Compound, Space group, experiment, Theory, Remark, Result
LaPd7P2, I4/mmm, -, r2SCAN, -, interband imaginary permittivity ε″ at 3 eV 13; interband imaginary permittivity ε″ at 5 eV 9.6
C32H30Cu2N6O6, P-1, -, r2SCAN+rVV10, -, Vzz at the Cu nucleus -1.95 ×10²¹ V/m²; (Vxx − Vyy)/Vzz at the Cu site 0.90; modulus of the copper nuclear quadrupole coupling e²Qq/h 10.4 MHz; maximum copper nuclear quadrupole resonance (NQR) frequency 5.83 MHz
AlCu4Hf2Zn, P-3m1, -, r2SCAN, -, Vzz at the Hf nucleus -9.82 ×10²¹ V/m²; (Vxx − Vyy)/Vzz at the Hf site 0.00; modulus of the hafnium nuclear quadrupole coupling e²Qq/h 800 MHz; maximum hafnium nuclear quadrupole resonance (NQR) frequency 171 MHz; Vzz at the Zn nucleus 9.92 ×10²¹ V/m²; (Vxx − Vyy)/Vzz at the Zn site 0.00
orthorhombic RuAs2(001) on tetragonal ZnCN2(110), -, -, r2SCAN+rVV10, -, interface separation energy 1.02 J m-2; shortest distance across the interface 2.10 Å; interface dipole potential -0.516 eV
O6V2Zr, Cm, -, HSE06, -, computed smallest direct gap 1.97 eV
B2 PtTi, Pm-3m, volume 16.26 Å³/atom (diffraction), WC, -, mean atomic volume 15.6 Å^3/atom
IrF4, Fdd2, -, Boltzmann equation in r2SCAN, without scattering by spins, r2SCAN Boltzmann-transport lattice thermal conductivity anisotropy (highest/lowest direction) at 300 K 2.35; smallest eigenvalue of the κL tensor at 300 K (r2SCAN-BTE) 2.53 W m⁻¹ K⁻¹; average lattice thermal conductivity at 300 K (r2SCAN) 4.53 W m⁻¹ K⁻¹
Al4CeCo, Cmcm, -, PBEsol, -, average DOS within approximately ±0.4 eV of the Fermi level 1.286 states/eV per atom